mBEEF run on CrSeTe [P3m1, #156] finished: calculated band gap = 0.00 eV
r2SCAN run on cubic strontium tin oxide finished: ΔHf = -2.45 eV/atom
r2SCAN run on La3IrGa3Si2 [P-62m, #189] finished: atomic volume = 22.0 Å^3/atom
r2SCAN run on Sc4GePTe2 [P2/m, #10] finished: C44 = 60.5 GPa, C55 = 60.0 GPa, C66 = 53.2 GPa, C15 = -14.9 GPa, C25 = 15.0 GPa, C35 = 0.1 GPa
r2SCAN run on Pd2ZnSi [Cmcm] finished: DOS(EF) = 0.23 per eV per atom
r2SCAN run on CaGa4O7 [C2/c, #15] finished: conduction-band effective mass at 24° from the normal to the (001) plane = 0.37 m0, me*[010] = 0.38 m0, electron effective mass at 24° from the a axis = 0.39 m0
r2SCAN run on (010) OsGaAl surface [Fdd2, #43] finished: E_vac − EF = 4.72 eV
r2SCAN run on magnesium wolframate [P2/c, #13] finished: me* (DOS) = 3.5 m0, 300 K effective density of conduction-band states NC = 1.6e+20 cm^-3, CB1–CB2 separation = 0.58 eV, mh* = 2.7 m0, effective hole mass for density of states calculations = 2.5 m0, effective density of states at the valence band edge at 300 K = 1e+20 cm^-3
r2SCAN run on orthorhombic sodium metatantalate [Pnma, #62] finished: electron Fröhlich coupling constant = 2.16, e⁻ polaron binding energy = 185 meV, average longitudinal optical (LO) phonon energy = 83 meV
r2SCAN run on SrCaPb [Pnma, #62] finished: atomic volume = 35.7 Å^3/atom; vs experiment: volume = 35.84 Å³/atom (diffraction)
SevenNet-0+D3(BJ) (machine-learned potential) run on Ba2MgSe2F2 [P-4m2, #115] finished: bulk modulus B0 = 49 GPa
PBEsol run on LaAl2C2 [P-3m1] finished: density of states N(E) averaged over approximately EF ± 0.4 eV = 0.240 states/eV per atom
r2SCAN shifted to the HSE06 gap run on CuPtSbSe3 [P212121] finished: zero-frequency electronic refractive index = 4.35, ion-clamped dielectric constant = 18.9, refractive index at a wavelength of 589 nm = 4.33, long-wavelength birefringence = 0.399, Δn at 589 nm = 0.080, photon energy hν at the 1 per micron onset of direct absorption = 1.13 eV
r2SCAN+rVV10 shifted to the HSE06 gap run on C32H32N2O4Zn [C2, #5] finished: photon energy hν at the 1 per micron onset of direct absorption = 2.97 eV, calculated absorption onset relative to the band gap = 0.06 eV, photon energy hν at the 10 per micron onset of direct absorption = 2.98 eV, α_dir(589 nm) = 0.00 per μm, ideal solar cell efficiency for a 0.5 μm thick absorber with direct absorption only = 3.4 %
r2SCAN+rVV10 run on a-SiAlOx (Si:Al = 75:25) (remark: a learned potential made the glass) finished: mass density (ρ) = 2.300 g cm⁻³, elastic modulus = 70.9 GPa, cation coordination number (mean) = 4.00, average bond length = 1.648 angstrom, formation energy relative to the pure elements = -2.99 eV/atom
r2SCANh run on ordered Hf0.8Ti0.2SSe [P3m1, #156], +1% (0001) biaxial strain finished: calculated band gap = 0.85 eV
r2SCAN run on CuInTiSe3 [P21/m] finished: C11 = 41.8 GPa, C12 = 19.6 GPa, C13 = 31.3 GPa, C22 = 95.1 GPa, C23 = 24.0 GPa, C33 = 65.3 GPa
r2SCAN + spin-orbit coupling run on Ba2SrB6O12 [R-3c, #167], n-type carriers finished: absolute Seebeck coefficient S(T = 900 K) at doping level N = 1e+18 cm⁻³ = -567 uV/K, absolute Seebeck coefficient S(T = 900 K) at doping level N = 1e+19 cm⁻³ = -370 uV/K, absolute Seebeck coefficient S(T = 900 K) at doping level N = 1e+20 cm⁻³ = -183 uV/K
r2SCAN run on RuCuAl2 [Cmme, #67] finished: maximum ρλ over the transport axes = 22.5 ×10⁻¹⁶ Ω m²
r2SCAN run on rock-salt lithium bromide finished: ΔE_hull = 7 meV per atom, E_coh = 3.19 eV/atom, calculated density = 3.50 g cm⁻³; vs experiment: cohesive energy = 149.7 kcal/mol (298 K), density = 3.464 g/cm³ (NaCl structure)
r2SCAN+SOC run on La3GeSeS [C2] finished: atomic volume = 28.5 Å^3/atom
r2SCAN + spin-orbit coupling run on CdZnS2 [P-4m2], electrons finished: (PF/τ)_max (300 K) = 1.7 ×10¹⁰ W/(m K² s), (PF/τ)_max (600 K) = 4.6 ×10¹⁰ W/(m K² s), (PF/τ)_max (900 K) = 8.3 ×10¹⁰ W/(m K² s)
PBEsol run on (10-11) hcp elemental tin surface [P63/mmc, #194], 10.2-Å-thick slab finished: nearest-neighbor distance averaged over all atoms = 3.192 angstrom, film thickness (nucleus to nucleus) = 7.894 angstrom, shortest interatomic distance d_min = 3.171 angstrom
r2SCAN+U+rVV10 run on RbNaCuBr4 [P-1, #2] finished: mean atoms-in-molecules (AIM) basin volume for Rb = 29.3 Å3, mean atoms-in-molecules (AIM) basin volume for Na = 9.4 Å3, mean atoms-in-molecules (AIM) basin volume for Cu = 14.1 Å3, mean atoms-in-molecules (AIM) basin volume for Br = 40.0 Å3